Calculated properties

Formula & Symmetry & Case & Functional & Remark & Result & observed \\
\hline
MoTaS2Se2 & P-6m2 & at the lattice parameters of MoReS2Se2 & PBE & - & theoretical band gap 0.00 eV & - \\
Ta2Si (tantalum silicide) & I4/mcm & - & PBEsol & without LO-TO splitting & top optical phonon 438 cm-1 & - \\
NaMnF4 (sodium manganese fluoride) & C2/m & - & r2SCAN+rVV10 & the magnetic order is undecided & largest atomic moment 3.20 μB; magnetisation 0.61 T; lead of parallel spins over the best other order -0.1 meV per magnetic atom & NaMnF4 (P21/c): ordered moment 3.5 μB (for Mn, 4 K, neutron powder diffraction) \\
rhombohedral Al4C3 & - & (0001)-plane biaxial strain: +1% & PBE & - & volume 11.9 Å³/atom & unstrained Al4C3 (R-3m): volume 11.42 Å³/atom (diffraction) \\
MoS2:Nb ([Nb] = 10^20.7 cm⁻³, growth temperature 700 °C, anion share 0.6) & - & - & VASP (PBEsol with hybrid band edges) & - & log10 of the holes per cm³ 20.70; acceptor level 0.177 eV; log10 of the solubility per cm³ 20.24; supersaturation 0.440 eV & - \\
B2 AuZn(110) slab & - & - & r2SCAN & - & work function 4.85 eV & - \\
LiTl3SiS4 & R3m & - & PBE & - & density 5.26 g/cm³; energy above competing phases 96 meV/atom; cohesive energy 3.32 eV/atom & - \\
LaSF & P4/nmm & (001)-plane biaxial strain: +3% & PBEsol & without LO-TO splitting & top optical phonon 334 cm-1 & - \\
arsenopyrite-type RuSbTe & - & - & r2SCAN & - & hole mass in the heaviest direction 1.57 mₑ; holes' distance to the next band at their edge 0.47 eV; electrons' least distance to the next band, among the states near their edge 0.16 eV; holes' least distance to the next band, among the states near their edge 0.26 eV; complexity factor of the electrons in r2SCAN 1.8 & - \\
CaO2 (calcium oxide) & Pna2_1 & - & r2SCAN & - & density 3.22 g/cm³; energy above competing phases -2 meV/atom; cohesive energy 4.75 eV/atom & CaO2 (I4/mmm): density 3.23 g/cm³ \\
AgAsTeO6 & R3 & - & r2SCAN & - & volume 13.8 Å³/atom & - \\
Cs2PdCl4F & Amm2 & - & r2SCAN & - & volume 31.1 Å³/atom & - \\
SbF3 & Ama2 & - & r2SCAN+D4 & - & mean electron mass 1.55 m_e & - \\
TaFeP (tantalum iron phosphide) & F-43m & - & r2SCAN & - & volume 14.1 Å³/atom & - \\
MgAs2O6 & P-31m & - & PBE & - & net moment 0.00 μB/atom & - \\
LuVO4 & P4/nbm & - & r2SCAN & - & energy of formation -3.17 eV/atom & - \\
LuZr5CdIn & P4/mmm & - & r2SCAN+rVV10 & - & density 7.92 g/cm³; energy above competing phases 54 meV/atom; cohesive energy 4.99 eV/atom; states at Fermi level 0.89 per eV per atom & - \\
B4CN4 & Cm & - & PBE & - & density 1.74 g/cm³; energy above competing phases 109 meV/atom; cohesive energy 7.00 eV/atom & - \\
Nd2Ni3As4 (neodymium nickel arsenide) & C222 & - & a learned potential, at 300 K with vibrations, on a structure that the potential relaxed and DFT didn't & - & volume at 300 K with vibrations by a learned potential 17.71 Å³ per atom & - \\
Cs2NaLaP2 & P42/nmc & - & r2SCAN & - & density 3.90 g/cm³; energy above competing phases -23 meV/atom; cohesive energy 3.06 eV/atom & - \\
intermetallic LaRh3Ga2 & P6/mmm & - & r2SCAN+rVV10, from the Fermi surface & - & mean plasma frequency 5.42 eV & - \\
demicheleite-(Br) (BiSBr) & - & - & HSE06 & - & theoretical band gap 2.63 eV & optical gap 1.96 eV (optical absorption) \\
KWO3 (potassium tungsten oxide) & Pm-3m & - & r2SCAN & - & volume 12.1 Å³/atom & - \\
AlAs (aluminum arsenide) & - & (110)-plane biaxial strain: +0.75% & r2SCAN+D3(BJ) & - & theoretical band gap 1.73 eV & unstrained AlAs (F-43m): band gap 2.16 eV \\
In2Te3 (indium telluride) & Cc & temperature: 600 & PET-OMAD, anharmonic (SCPH), on a structure that the potential relaxed and DFT didn't & - & lowest static frequency in the superlattice at 600 K by SCPH in a learned potential 20 cm⁻¹; static frequency of the softest mode that doubles the cell at 600 K by SCPH in a learned potential 21 cm⁻¹; static frequency of the lowest optical mode at Γ at 600 K by SCPH in a learned potential 29 cm⁻¹; static frequency of the lowest optical mode at Γ, if it's polar, at 600 K by SCPH in a learned potential 29 cm⁻¹; anharmonicity σ at 600 K by SCPH in a learned potential 0.35; volume at 600 K by SCPH in a learned potential 35.42 Å³ per atom & - \\
Zr2In2Pb5C & P-3m1 & - & r2SCAN & - & share of sunlight that a flat surface absorbs 24 %; plasmonic quality −ε1/ε2 at 532 nm 1.00; reflectance at 532 nm 75 %; transmittance of daylight through a film 10 nm thick 14 % & - \\
HgZn2S3 (mercury zinc sulfide) & I-4m2 & - & PBEsol & - & lowest optical phonon at the zone centre (negative if imaginary) 34.35 cm⁻¹ & - \\
MnP-type VAs(001) slab & - & slab thickness = 9.4 Å & PBEsol & doubtful: it includes the strain energy of another functional's geometry & surface energy 1.99 J/m2 & - \\
intermetallic Zr2Fe3Be & P6_3/mmc & - & r2SCAN & - & density 7.03 g/cm³; energy above competing phases 18 meV/atom; cohesive energy 5.05 eV/atom; states at Fermi level 0.23 per eV per atom & - \\
LiFeCr2O6 (lithium iron chromium oxide) & R3 & - & r2SCAN+U & - & density 4.66 g/cm³; energy above competing phases 130 meV/atom; states at Fermi level 0.08 per eV per atom & - \\
Ni2Ge (nickel germanide) & P6_3/mmc & - & r2SCAN & - & density 9.14 g/cm³; energy above competing phases 33 meV/atom; cohesive energy 4.62 eV/atom; states at Fermi level 0.60 per eV per atom & - \\
K2Pt2In & Immm & - & r2SCAN & - & density 7.32 g/cm³; energy above competing phases -14 meV/atom; cohesive energy 3.44 eV/atom; states at Fermi level 0.28 per eV per atom & - \\